Simulation summary

r2SCAN predicts that Sc2Mg2Au3Zn (P-4m2) has a shear modulus G of 38.3 GPa, a modulus of elasticity in tension of 102 GPa, a Poisson's coefficient ν of 0.33, a crystallographic density Dx of 9.09 g/cm3, an inverse volume compressibility of 97.2 GPa and a universal anisotropic index of 1.3.
GW (G₀W₀@r²SCAN) predicts that TeO3 (Pnna) has a computed band-gap energy of 4.0 eV. In the lab, TeO3 (VF3-type rhombohedral (phase I, beta-TeO3), R-3c) shows a band gap of 3.25 eV (powder).
B3LYP+SOC predicts that Cu6SnWSe4S4 (Imm2) has a computed band-gap energy of 1.5 eV.
RPA+ on HSE06's orbitals predicts that diffusion of interstitial Mg in ordered ferroelectric HfZrO4 (2+ charge state) (remark: this method missed its lab check) has a migration energy along the [1 0 0] direction of 2.36 eV.
r2SCAN predicts that Na2CuRhCl6 (R3) has a me* in the ab plane of 1.6 mₑ and an electron effective mass along c of 1.0 mₑ.
r2SCAN predicts that 119Sn Mössbauer spectroscopy of MnSn3S6 (P21/m) has a mean isomer shift δ with respect to CaSnO3 or SnO2 of 2.08 mm/s.
r2SCAN gives BaNiPdGa (R3m) a main component Vzz of the EFG tensor at Ga of 11.1 ×10²¹ V/m², a (Vxx − Vyy)/Vzz at the Ga site of 0.00, a Ga quadrupolar coupling constant CQ (absolute value) of 45.8 MHz and a max. NQR freq. (Ga) of 22.9 MHz.
r2SCAN predicts that EuAlTeO6 (P312) has a net magnetization of 0.7 Bohr magnetons per atom.